compound	space group	case	method	remark	result	expt.
3R-MoS2	-	-	HSE06	-	theoretical band gap 1.4 eV	-
monoclinic Ni9Cu2Ag	C2/m	-	LDA	doubtful: it includes the strain energy of another functional's geometry	formation energy referenced to the R-3m phases of Ni3Cu and Ni3Ag 4.568 meV per atom	-
monoclinic ScHf3Zr2N6	C2/m	-	r2SCAN	-	electric field gradient Vzz at Sc -0.37 ×10²¹ V/m²; η of the EFG at Sc 0.22; size of the Sc NMR quadrupolar coupling CQ 1.96 MHz; position of the highest-frequency peak in the scandium NQR spectrum 0.419 MHz; electric field gradient Vzz at Zr -0.74 ×10²¹ V/m²; η of the EFG at Zr 0.35	-
cubic Li3TlTiS4	P-43m	Co at the Li position (CoLi)	r2SCAN+rVV10 with HSE06 band edges	further charges may be stable	zero-phonon energy for hole capture at a centre of charge 0 1.88 eV; Franck-Condon shift dFC for capture of a hole by a center of charge 0 0.28 eV; mean phonon energy ħω for hole capture at q = 0 43 meV; Huang–Rhys factor (lower bound) for hole capture in the 0 charge state 6.5; ΔEb (classical, nonradiative hole capture, q = 0) 2.26 eV; emission peak energy for radiative hole capture in charge state 0 1.60 eV	-
tetragonal TiHg	P4/mmm	-	r2SCAN	-	average partial charge on titanium by Bader partitioning 1.17 e; average partial charge on mercury by Bader partitioning -1.17 e	-
La2Cu4AuSn3	P-4m2	-	r2SCAN	-	CIELAB lightness L* 76; CIE a* 1; b* value 5; C* (CIELAB color) 5	-
bilayer nickelate La3Ni2O6	-	-	r2SCAN	-	unit-cell parameter a 3.933 Å; c 19.50 Å; theoretical density 6.939 g/cm^3; ⟨dNN⟩ 2.160 Å; min. La–1NN distance 2.353 Å; largest La–ligand distance in the first coordination shell 2.554 Å	a = 3.969, c = 19.315 Å (298 K, diffraction)
monoclinic AgMnO4	P2_1/c	Sr at the Ag position (SrAg)	r2SCAN with HSE06 band edges	-	transition level ε(+/0) measured from the VBM 1.27 eV; transition level ε(+/0) measured down from the CBM 0.17 eV	-